Calculated properties

[r²SCAN] Li4PtRuO6 in C2: electron mass (along a) = 3.3 m_e, electron mass (along b) = 12 m_e
[r²SCAN] CrCo2B4 in Immm: nearest neighbours (B–B) = 1.72 Å, nearest neighbours (Co–B) = 2.01 Å, nearest neighbours (Cr–B) = 2.25 Å
[r²SCAN] La4NiGa in C2/c, #15: interband ε2 (3 eV) = 11, interband ε2 (5 eV) = 5.6
[r²SCAN] LaNi2Au3 in P6/mmm, #191: formation energy = -0.4 eV per atom
[r²SCAN] Lu3Be2Si3 in Cmcm, #63: shear modulus = 70.5 GPa, Young's modulus = 170 GPa
[r2SCAN+rVV10] amorphous Hf19.7Ti13.7O66.7 (remark: a learned potential made the glass): Cahill-Pohl minimum thermal conductivity at 300 K = 1.0 W/(m K), Cahill-Pohl minimum thermal conductivity at high temperature = 1.1 W/(m K), longitudinal speed of sound = 5.23 km/s, transverse speed of sound = 2.70 km/s
[r²SCAN] GaPaV2O8 in Cmmm: field gradient Vzz (Ga) = -0.73 ×10²¹ V/m², field gradient's asymmetry (Ga) = 0.60, quadrupole coupling size (Ga) = 3.02 MHz, highest NQR line (Ga) = 1.60 MHz, field gradient Vzz (V) = 1.49 ×10²¹ V/m², field gradient's asymmetry (V) = 0.73
[GGA-PBEsol] AuSn2Bi in P4/mmm, #123: volume = 25 Å³ per atom
[r²SCAN] Au2Si3Bi in P6_3/mmc, #194: density = 9.20 g/cm³, energy above competing phases = 290 meV/atom, cohesive energy = 3.57 eV/atom, states at Fermi level = 0.33 per eV per atom
[r²SCAN] Sc2ZnAl3 in R-3m, #166: net magnetic moment = 0.1 μB per atom
[r²SCAN] Sc8Hf3TaN12 in P6_3/mmc, #194: density = 7.62 g/cm³, energy above competing phases = 21 meV/atom, cohesive energy = 6.96 eV/atom, states at Fermi level = 0.14 per eV per atom
[r2SCAN+rVV10] NaCePu2Se4 in P2/m: sizes of spin moments (with spin-orbit coupling, Ce) = 1.04 μB, sizes of spin moments (with spin-orbit coupling, Pu) = 4.92 μB
[r2SCAN+rVV10] BaCeSe4 in C2/m, #12: net magnetic moment = 0.0 μB per atom
[r2SCAN+U] NiSnTaO6 in P4_2nm, #102: magnetisation = 0.12 T
[WC] ordered CsCdP0.5Sb0.5 in P4mm, #99: density of states within about 0.4 eV of the Fermi level = 0.111 states/eV per atom
[r2SCAN+rVV10] P6222 TaGe2(10-11) on I4/mmm NbPd3(112): work of separation = 3.25 J/m², shortest distance across = 2.36 Å, contact potential = -0.232 eV
[r2SCAN with HSE06 band edges] θ-alumina in C2/m, #12, H in an interstitial position, in the growth regime where the defect forms most readily: formation energy with Fermi level in mid gap = 1.54 eV
[r²SCAN] Y2Pt4P3 in I-4m2, #119: electrons per atom (filled shells, Y 4d) = 2.1, band centre from the Fermi level (filled shells, Y 4d) = -3.50 eV, electrons per atom (filled shells, Pt 5d) = 8.8, band centre from the Fermi level (filled shells, Pt 5d) = -4.23 eV, electrons per atom (filled shells, P 3p) = 3.7, band centre from the Fermi level (filled shells, P 3p) = -5.32 eV
[r²SCAN] CrCo2Al in Fm-3m, #225, ε_biax = +1% in the (001) plane: volume = 11 Å³ per atom
[r²SCAN] Mg2RhNiSb2 in Ibam, (010) surface, 18.6 Å film: density of states within about 0.2 eV of the Fermi level = 0.597 states/eV per atom
[r²SCAN] ScZrAu2Ga2 in P-6m2, #187: colour CIELAB (L*) = 77, colour CIELAB (a*) = 1, colour CIELAB (b*) = 5, colour CIELAB (C*) = 5
[r2SCAN with spin–orbit coupling] ScMgRu4Ga2 in P4/mmm, #123: orbital moments (spins along c, Sc) = -0.001 μB, orbital moments (spins along a, Sc) = -0.003 μB
[PBEsol+DMFT] Hf6NiAs2 in P-62m, #189: largest lasting moment of a d shell in the paramagnet = 0.055 μB, largest instantaneous moment of a d shell = 1.075 μB, mass enhancement of the quasiparticles = 1.022
[r²SCAN] ScBC(0001) in P6_3/mmc, #194: work function = 3.8 eV
[r²SCAN] Sc3RhZn8 in R3m, #160: unscreened plasma energy of free electrons = 2.56 eV, least unscreened plasma energy over polarisations = 1.67 eV, lowest plasmon = 13.63 eV, plasmonic quality −ε1/ε2 at 633 nm = 0.14, sunlight absorbed by an opaque piece = 42 %, daylight through a 10 nm film = 26 %
[r²SCAN] Ta2NbFe9 in R-3m, #166: volume = 13 Å³ per atom
[rVV10] CoTeBr in C2/m, #12: bulk modulus = 37 GPa
[r2SCAN+rVV10 with HSE06 band edges] Ag2CdSnS4 in I-42m, #121, vacant S site, in the growth regime where the defect forms most readily: formation energy with Fermi level at valence band top (charge +2) = 1.05 eV, formation energy with Fermi level at valence band top (charge +1) = 1.78 eV, formation energy with Fermi level at valence band top (charge 0) = 1.62 eV
[HSE06+D3] CdI2-type germanium diiodide in P-3m1, #164: lattice constant a = 4.175 Å, lattice constant c = 6.716 Å [measured: a = 4.251, c = 6.828 Å (X-ray powder diffraction)]
[r²SCAN] Ti4NiZn in P4/mmm, #123: root mean square Fermi speed = 0.31 ×10⁶ m/s, coupling weighted logarithmic mean phonon energy = 16 meV, coupling weighted root mean square phonon energy = 20 meV, lambda times mean square phonon energy = 190 meV², phonon energy below which half of lambda lies = 15 meV, highest phonon energy = 40 meV
[r²SCAN] V3AuN in Pm-3m, #221: mean spins with what they induce (V) = 1.46 μB
[r²SCAN] ErTc2 in P63/mmc: volume = 18 Å³ per atom